We ran r²SCAN on ZnMo<sub>2</sub>Ti<sub>4</sub>Ge in P4/mmm and found that its theoretical E<sub>gap</sub> is 0.0 eV.
When BiMnMg in P2<sub>1</sub>/m is calculated with r²SCAN, the theoretical E<sub>gap</sub> is 0.0 eV.
When chalcopyrite AlAgS<sub>2</sub> in I-42d is calculated with HSE06, the theoretical E<sub>gap</sub> is 3.2 eV. Measurements on it find a band gap of 3.13 eV (chalcopyrite).
We ran WC on RhCuAl in F-43m (on the lattice of AgCuAl) and found that its theoretical E<sub>gap</sub> is 0.0 eV.
We ran RPBE on hexagonal WC (at 7.5 GPa) and found that its theoretical E<sub>gap</sub> is 0.0 eV. In the lab, WC (P-6m2) at ambient pressure shows a band gap of 0 eV (a metal, no gap).
We ran r²SCAN+rVV10 on Bi<sub>2</sub>PbCs<sub>2</sub>Te<sub>5</sub> in R-3m and found that its theoretical E<sub>gap</sub> is 0.9 eV.
When RbSnAs in P63mc is calculated with G0W0 with spin-orbit coupling, the theoretical E<sub>gap</sub> is 1.1 eV.
We ran DD-r²SCANH with spin-orbit coupling on rhombohedral PbCsF<sub>3</sub> and found that its theoretical E<sub>gap</sub> is 5.5 eV.
We ran rev-vdW-DF2 on PdPtSe<sub>4</sub> in P2/m (same cell size and shape as PtPdTe<sub>4</sub>) and found that its theoretical E<sub>gap</sub> is 0.0 eV.
We ran HSE06 on CdCa<sub>3</sub>Br<sub>8</sub> in R-3m and found that its theoretical E<sub>gap</sub> is 4.3 eV.
When γ-GaSe in R3m is calculated with r²SCAN+D4, the theoretical E<sub>gap</sub> is 1.5 eV. When GaSe (R3m) is measured, the band gap is 2.0 eV.
When ZrCuTlSe<sub>3</sub> in Cmcm is calculated with HSE06, the theoretical E<sub>gap</sub> is 1.1 eV.
We ran mBJ on Ca2PI in R-3m (-2.4% biaxial strain in the (11-20) plane, other dimensions held) and found that its theoretical E<sub>gap</sub> is 2.0 eV.
When Cs2Th2O5 in C2/m is calculated with r²SCAN+rVV10, the theoretical E<sub>gap</sub> is 3.7 eV.
We ran RPBE on VZrTiN3 in I4mm (on the lattice of HfZrTiN3) and found that its theoretical E<sub>gap</sub> is 0.0 eV.
We ran PBE0 on diamond (C) and found that its theoretical E<sub>gap</sub> is 6.1 eV. Measurements on it find a band gap of 5.4 eV (diamond, 300 K).
When Li3Ge in R-3m is calculated with r²SCAN, the theoretical E<sub>gap</sub> is 0.0 eV.
We ran PBE0@PBE on rock-salt CaS in Fm-3m (-2% uniaxial strain along [001]) and found that its theoretical E<sub>gap</sub> is 4.1 eV. When unstrained CaS (Fm-3m) is measured, the band gap is 4.4 eV.
When MgBaAs<sub>2</sub>S<sub>5</sub> in C2 is calculated with HSE06, the theoretical E<sub>gap</sub> is 3.0 eV.
We ran HSE06@PBE on Zn<sub>2</sub>Li<sub>2</sub>AsP in P-4m2 ((1+1) SL) and found that its theoretical E<sub>gap</sub> is 1.6 eV.
We ran HSE06@PBE on layered alpha-AlLiO<sub>2</sub> (under uniaxial strain of -4.5% in the [0001] direction, other dimensions fixed) and found that its theoretical E<sub>gap</sub> is 8.5 eV.
When MnLi<sub>2</sub>F<sub>4</sub> in Cmmm is calculated with r²SCAN+U, the theoretical E<sub>gap</sub> is 3.9 eV.
When macedonite (TiPbO<sub>3</sub>) is calculated with HSE06, the theoretical E<sub>gap</sub> is 2.9 eV.
We ran r²SCAN on TiSiC2 in P-4m2 and found that its theoretical E<sub>gap</sub> is 0.6 eV.